Calculated properties

crystal & symmetry & system & observed & theory & remark & result \\
\hline
ZnGaSbTe & Pmn2$_{1}$, orthorhombic & - & - & r2SCAN+rVV10 & - & V/N 28.3 Å3/atom \\
VNbO4 & I-4m2 & +0.5% biaxial strain in the (001) plane & - & PBEsol & - & DOS near E$_{F}$ (about ±0.2 eV) 0.606 states/eV per atom; spin polarization P close to the Fermi level 90.31 %; max. atomic spin moment m$_{s}$ 1.641 μ_B; strain energy 0.731 meV/atom; average in-plane stress (tensile positive) 1.264 GPa \\
TaWMo$_{2}$ & Fm-3m, cubic & - & - & LDA & - & heat of formation -0.14 eV/atom \\
LN-type ZnTiO$_{3}$ & - & - & - & r2SCANh & - & V/N 10.2 Å3/atom \\
TaHf$_{2}$C$_{3}$ & P-3m1, trigonal & - & - & PET-OMat-S (machine-learned potential) & - & lowest optical phonon frequency at Γ (imaginary shown as negative) 103.0 cm^-1 \\
BaP$_{2}$O$_{6}$ & Pc, monoclinic & start: r²SCAN & - & G₀W₀@r2SCAN & - & smallest direct quasiparticle gap from G0W0 on top of r2SCAN 8.77 eV; minimum direct gap minus fundamental gap from G0W0 on top of r2SCAN 0.00 eV \\
rock-salt YAs & Fm-3m & - & a = 5.786 Å (NaCl type), density = 5.59 g/cm³ (298 K) & PBEsol & - & lattice parameter a 5.749 angstrom; D$_{calc}$ 5.728 g/cm³; mean nearest-neighbor separation 2.874 angstrom; average distance from Y to its 6 nearest neighbors 2.874 angstrom \\
monoclinic GaTe & C2/m, monoclinic & nanosheet, 1 layer thick & - & PBE+D3(BJ) & doubtful: the k-mesh, or the interpolation on it, may be too coarse & cleavage energy E$_{cl}$ 0.45 J m-2 \\
Re & Fm-3m & - & Re (P63/mmc): volume = 14.71 Å³/atom (diffraction) & rev-vdW-DF2 & - & V/N 14.8 Å3/atom \\
rock-salt LaTe & - & -1.5% (111) biaxial strain & - & PBE & - & DOS near E$_{F}$ (about ±0.2 eV) 0.587 states/eV per atom; ⟨v$_{F}$⟩ 7.818 10⁵ m/s; strain energy 1.451 meV/atom; average in-plane stress (tensile positive) -0.507 GPa \\
NaLaS$_{2}$ & I4$_{1}$/amd, tetragonal & - & - & r2SCAN & - & D$_{calc}$ 3.67 g/cm³; ΔE vs. competing phases -59 meV/atom; cohesion energy 4.86 eV/atom \\
Zn$_{4}$TeS$_{3}$ & P-43m, cubic & - & - & PET-OMAD-S (machine-learned potential) & - & isotropic aggregate V$_{S}$ 2.476 km s⁻¹; Debye characteristic temperature from elastic data 297.6 K \\
RaPb$_{2}$F$_{6}$ & Immm, orthorhombic & - & - & HSE06 & - & calculated smallest direct band-gap energy E$_{g}$,dir 6.23 eV \\
HfC$_{2}$ & P6/mmm, hexagonal & lattice parameters set to HfB$_{2}$ values & - & MS2 & - & DOS near E$_{F}$ (about ±0.2 eV) 0.297 states/eV per atom; ⟨v$_{F}$⟩ 8.384 10⁵ m/s \\
HgZnCl$_{4}$ & - & nanosheet, in-plane uniaxial ε = +0.75%, ⊥ shortest lattice translation & - & HSE06@PBE & - & valence band maximum below the vacuum level 8.43 eV \\
CaH$_{2}$ & Fm-3m, cubic & - & CaH2 (Pnma): volume = 12.25 Å³/atom (150 K, diffraction) & revTPSS & - & V/N 13.3 Å3/atom \\